{"formula": "AgEuLuTe3", "sg": "Cmcm", "xc": "HSE", "calculated electronic band gap [eV]": 1.19}
{"formula": "(01-15)-oriented Te2Y3 surface", "sg": "R-3m", "xc": "r²SCAN", "work function Φ [eV]": 3.22}
{"formula": "Pd3In8Ga", "sg": "Pm-3m", "xc": "r²SCAN", "volume [Å^3/atom]": 22.3}
{"formula": "Fe4Hf3Zr", "sg": "P4/mmm", "case": "point defect Os_Fe (next to 4 Hf and 4 Zr), 1 of 16 replaced", "xc": "GGA-PBEsol", "unit-cell edge length a [Å]": 3.113, "c-axis lattice parameter [Å]": 12.47, "⟨d⟩ from the doped site to its 8 NNs [Å]": 2.730, "relative variation of the volume per atom [%]": 0.980}
{"formula": "(110)-oriented pyrite-type GeN2 surface", "case": "film 5.0 angstroms in thickness", "xc": "WC", "work function Φ [eV]": 5.04}
{"formula": "AgO2Y", "sg": "P6_3/mmc", "xc": "r²SCAN", "formation energy [eV/atom]": -2.54}
{"formula": "In2S2Se", "sg": "I4_1md", "case": "point defect V_In (q = 0), In-rich limit", "xc": "r2SCAN+rVV10", "formation energy [eV]": 3.80}
{"formula": "CoLaN3", "sg": "P-1", "xc": "r²SCAN", "K [GPa]": 58.2}
{"formula": "GeO4Ti", "sg": "I-4m2", "case": "(001)-plane biaxial strain: -2.4%", "xc": "GGA-PBEsol", "remark": "without LO-TO splitting", "maximum zone-center phonon frequency (no LO-TO splitting) [1/cm]": 806}
{"formula": "Al5NiRu4", "sg": "P3m1", "xc": "GGA-PBEsol", "DOS within ~0.2 eV of E_F [states/eV per atom]": 0.631}
{"formula": "cristobalite-type BO4P", "case": "point defect Al_B, growth conditions most conducive to defect formation", "xc": "r2SCAN with HSE06 band edges", "formation energy ΔE_f with the Fermi level at the center of the bandgap [eV]": 0.59}
{"formula": "Al3Ga2InSb6", "sg": "P3m1", "case": "(11-20)-plane biaxial strain: +1%", "xc": "PET-MAD-S 1.6+D3(BJ) (machine-learned potential)", "wavenumber of the lowest-lying optical phonon at the Brillouin zone centre (negative if imaginary) [1/cm]": 27.38}
{"formula": "BaSeTe", "sg": "Amm2", "xc": "HSE", "calculated electronic band gap [eV]": 0.00}
{"formula": "MoNa3O8P2", "sg": "P-3m1", "xc": "r2SCAN+U", "total magnetic moment per atom [μ_B/atom]": 0.00}
{"formula": "AlCd2F8K", "sg": "P2/m", "xc": "HSE", "calculated smallest direct band-gap energy E_g,dir [eV]": 5.71, "calculated band gap including spin-orbit coupling [eV]": 5.70}
{"formula": "Al5La2Rh3", "sg": "Ibam", "xc": "r²SCAN", "remark": "metallic, and in good metals electrons carry most of the heat", "B/G ratio": 2.81, "longitudinal elastic wave velocity (v_l) [km/s]": 5.05, "transverse wave speed c_T [km/s]": 2.48, "average speed of sound [km/s]": 2.78, "T_D [K]": 310, "minimum lattice thermal conductivity [W/m·K]": 0.78}
{"formula": "(10-12)-oriented CuDyPb surface", "sg": "P6_3mc", "case": "terminated by a half-occupied layer of Cu, with Pb beneath", "xc": "r²SCAN", "mean specific surface energy [J m-2]": 1.16, "mean surface stress (f_xx + f_yy)/2 (tension positive) [N/m]": 0.8}
{"formula": "AgGaSeTe", "sg": "I2_12_12_1", "case": "holes", "xc": "HSE06+SOC", "600 K Seebeck coefficient when doped to 1e+18 carriers per cubic centimeter [uV/K]": 559, "600 K Seebeck coefficient when doped to 1e+19 carriers per cubic centimeter [uV/K]": 366, "600 K Seebeck coefficient when doped to 1e+20 carriers per cubic centimeter [uV/K]": 196, "600 K Seebeck coefficient when doped to 1e+21 carriers per cubic centimeter [uV/K]": 79}
{"formula": "BaMn2P2", "sg": "I4/mmm", "xc": "GGA-PBE", "remark": "in its own antiferromagnetic order", "total magnetic moment per atom [μ_B/atom]": 0.00}
{"formula": "Ta3TiC2Sn2", "sg": "P3m1", "xc": "TM", "DOS within ~0.2 eV of E_F [states/eV per atom]": 0.493}
{"formula": "As3Cd2PSi2", "sg": "C2", "xc": "r²SCAN", "single-crystal elastic constant C44 [GPa]": 45.9, "single-crystal elastic constant C55 [GPa]": 30.3, "single-crystal elastic constant C66 [GPa]": 49.9, "single-crystal elastic constant C15 [GPa]": -16.4, "single-crystal elastic constant C25 [GPa]": 2.7, "single-crystal elastic constant C35 [GPa]": 9.1}
{"formula": "Cu3Mn2F12·12H2O", "sg": "P-1", "xc": "r2SCAN+U", "volume [Å^3/atom]": 8.5, "expt.": "volume 8.80 Å³/atom (diffraction)"}
{"formula": "Ca2PtAu3Al4", "sg": "P-4m2", "xc": "r²SCAN", "volume [Å^3/atom]": 19.8}
{"formula": "O2Si", "sg": "Ibam", "case": "electrons", "xc": "HSE06+SOC", "largest ratio of power factor to scattering time at 300 K [×10¹⁰ W/(m K² s)]": 3.0, "largest ratio of power factor to scattering time at 600 K [×10¹⁰ W/(m K² s)]": 8.4, "largest ratio of power factor to scattering time at 900 K [×10¹⁰ W/(m K² s)]": 15}